First-principles data

Task: estimate the HSE12 result for Ni6SnSb [P-6m2, hexagonal].
Answer: speed of sound (longitudinal, polycrystalline) 5.375 km/s, transverse elastic wave velocity in the polycrystal 2.715 km/s and Debye temperature from elastic constants 392.0 K

Q: What does AK13 give for ordered MgGe0.5Si0.5P2 [I-4, tetragonal]?
A: The hole eff. mass (directional harmonic avg.) is 0.504 m0.

Task: estimate the DFT (PBEsol) result for Ba2GaBiO6 [Fm-3m].
Answer: V/N 13.8 Å^3/atom

Q: What does r2SCAN meta-GGA give for a F-on-O substitution complexed with a F-on-O substitution in IGZO [P2/m, monoclinic] (alloy with ordered site occupancy)?
A: The pair binding energy (positive = bound) for F_O⁺¹ + F_O⁺¹ → (F_O–F_O)⁺² is -0.30 eV.

Task: estimate the PET-MAD-S 1.6 (machine-learned potential) result for Mg2Cd5Te7 [R3m] (+1.5% biaxial strain in the (0001) plane).
Answer: energy relative to the unstrained structure 2.871 meV/atom and average in-plane stress (tensile positive) 0.901 GPa

Task: estimate the r2SCAN+rVV10 result for Ba2HfSeS3 [Immm].
Answer: magnitude of the Hf quadrupole coupling constant 780 MHz, highest zero-field quadrupole resonance frequency of the Hf nuclei 165 MHz, principal EFG component V_zz at the Se site -3.03 ×10²¹ V/m² and EFG asymmetry parameter η at the Se site 0.82

Task: estimate the HSE06 with spin–orbit coupling result for mobile electrons in MgSn2O3 [Pnma, orthorhombic].
Answer: maximum power factor per unit relaxation time (PF/τ) at 300 K 9.9 ×10¹⁰ W/(m K² s), maximum power factor per unit relaxation time (PF/τ) at 600 K 28 ×10¹⁰ W/(m K² s) and maximum power factor per unit relaxation time (PF/τ) at 900 K 48 ×10¹⁰ W/(m K² s)

Task: estimate the r2SCAN with HSE06's shift result for a-Si-B-Y-O (cation ratio Si:B:Y = 51:36:13) (remark: a learned potential made the glass).
Answer: calculated Tauc bandgap E_g 6.80 eV and n(633 nm) 1.521

Q: What does DFT (PBEsol) give for nickel oxide [R-3m, rhombohedral] (uniaxial strain ε = -1.5% along [11-20])?
A: The mean transverse normal strain is 0.565 %.

Task: estimate the r2SCAN meta-GGA result for ordered Ba0.5Sr0.5 [Cmmm, orthorhombic].
Answer: modulus of rigidity 6.1 GPa, Young's modulus E 15.3 GPa, Poisson ratio 0.25, volumetric mass density 3.03 g/cc, modulus of hydrostatic compression 10.4 GPa and universal anisotropy index (5G_V/G_R + K_V/K_R − 6) 2.1

Task: estimate the r2SCAN meta-GGA result for BaMgZn [P-62m, hexagonal].
Answer: resistivity–mean free path product along the worst axis 28.3 ×10⁻¹⁶ Ω m²

Task: estimate the r2SCAN meta-GGA result for LaScO2S [P4mm, tetragonal].
Answer: highest longitudinal-optic (LO) polar mode frequency 579 1/cm

Task: estimate the r2SCAN meta-GGA result for the (001) Mg3B2N4 surface [Ccce, orthorhombic].
Answer: specific surface energy 1.06 J m-2

Task: estimate the r2SCAN meta-GGA result for Fr2Ba2(CO3)3 [I2_13, cubic].
Answer: E_hull 0.0 meV/atom, volumetric mass density 5.23 g/cc and ΔE_f with SOC -2.214 eV per atom

Q: What does AM05 give for Sr2Cu2O5 [Pbam, orthorhombic]?
A: The density of states within about 0.4 eV of the Fermi energy is 0.621 states/eV per atom.

Q: What does r2SCAN+rVV10 give for Ga2SbOCl7 [P21/m]?
A: The effective mass of holes in the b direction is 2.4 m0, the effective hole mass along a direction 9° from the a axis is 2.5 m0 and the hole effective mass m_h* at 9° from the (001) normal is 15 m0.

Q: What does r2SCAN with HSE06's shift give for a-Hf0.44Si0.38Zr0.18OxNy (N/(N+O) = 0.28) (remark: a learned potential made the glass)?
A: The calculated Tauc bandgap E_g is 4.117 eV and the n(633 nm) is 2.091.

Q: What does r2SCAN meta-GGA give for La3Ga4Si4 [C2/m, monoclinic]?
A: The ratio of absorption cross-section to particle volume for a small sphere suspended in water at wavelengths of 400 to 700 nm is 14 μm²/μm³ and the ratio of absorption cross-section to particle volume for a small sphere suspended in water at wavelengths of 700 to 1350 nm is 4.9 μm²/μm³.

Task: estimate the DD-RSH-CAM result for a Li-on-Sr substitution in Sr2GaSiP [P2_1/m, monoclinic] (Wyckoff 2e, x = 0.18, y = 0.25, z = 0.4).
Answer: E(0/−1) - E_VBM 0.00 eV and E_CBM - E(0/−1) 0.42 eV

Q: What does r2SCAN meta-GGA give for MnCo4Zn2 [Cmmm]?
A: The Re(ε) at 633 nm is -7.1 and the imaginary relative permittivity (2nk) at 633 nm is 22.

Q: What does HSE06 hybrid DFT give for CoSn2Si2 [C2/m]?
A: The density of states within about 0.2 eV of the Fermi energy is 0.338 states/eV per atom.

Q: What does HSE06 hybrid DFT give for MnP-type nickel germanide ((001) plane strained biaxially by -1%)?
A: The lowest zone-center optical phonon frequency (negative if imaginary) is 108.6 1/cm.

Task: estimate the HSE03 result for the (100) surface of Mn3B4 [Immm] (5.8 Å film) (remark: doubtful).
Answer: workfunction 4.37 eV

Task: estimate the r2SCAN meta-GGA result for a random substitutional alloy of Y0.5Sr0.5PtSn [Pnma, orthorhombic].
Answer: enthalpy of formation -1.03 eV per atom

Task: estimate the HSE06 hybrid DFT result for a Cd-on-Ga substitution complexed with a Mn-on-Ga substitution in alpha-gallium nitride.
Answer: pair binding energy (positive = bound) for Fermi energy at the valence band edge 0.70 eV, pair binding energy (positive = bound) for Fermi energy at mid-gap 0.33 eV, pair binding energy (positive = bound) for Fermi energy at the conduction band edge -0.48 eV and pair binding energy (positive = bound) for neutral defects 1.15 eV

Task: estimate the r2SCAN+rVV10 shifted to the HSE06 gap result for C5H4MnN2O5 [P2_1, monoclinic].
Answer: n(0) 1.73, ion-clamped dielectric constant 2.99, refractive index n (λ = 589 nm) 1.77, long-wavelength birefringence 0.286, 589 nm birefringence 0.316 and Abbe value 22

Task: estimate the r2SCAN+rVV10 result for Na3Pm2YSe6 [C2/m] (remark: 4f levels left out).
Answer: E_hull 2 meV/atom and volumetric mass density 4.90 g/cc

Task: estimate the r2SCAN meta-GGA result for strontium magnesium fluoride [P2_1/c, monoclinic].
Answer: average Bader charge of Sr 1.73 e, average Bader charge of Mg 1.79 e and average Bader charge of F -0.88 e

Q: What does r2SCAN meta-GGA give for MnPd4Au2 [P1, triclinic]?
A: The magnetic moment per atom is 0.00 μB per atom.

Task: estimate the PET-OMAD-S+D3(BJ) (machine-learned potential) result for ordered InP0.5Sb0.5 [R3m, rhombohedral].
Answer: lowest zone-center optical phonon frequency (negative if imaginary) 24.66 1/cm

Q: What does r2SCAN meta-GGA give for Cs2TlGdF6 [Fm-3m]?
A: The E_hull is 36 meV/atom, the cohesive energy per atom is 4.56 eV per atom, the volumetric mass density is 5.36 g/cc and the ΔE_f with SOC is -3.269 eV per atom.

Task: estimate the r2SCANh result for roquesite (copper indium sulfide) (using the r²SCAN-relaxed structure).
Answer: calculated E_g 1.02 eV
As measured, it has a band gap of 1.53 eV (chalcopyrite, single crystal, 300 K, spectroscopic ellipsometry).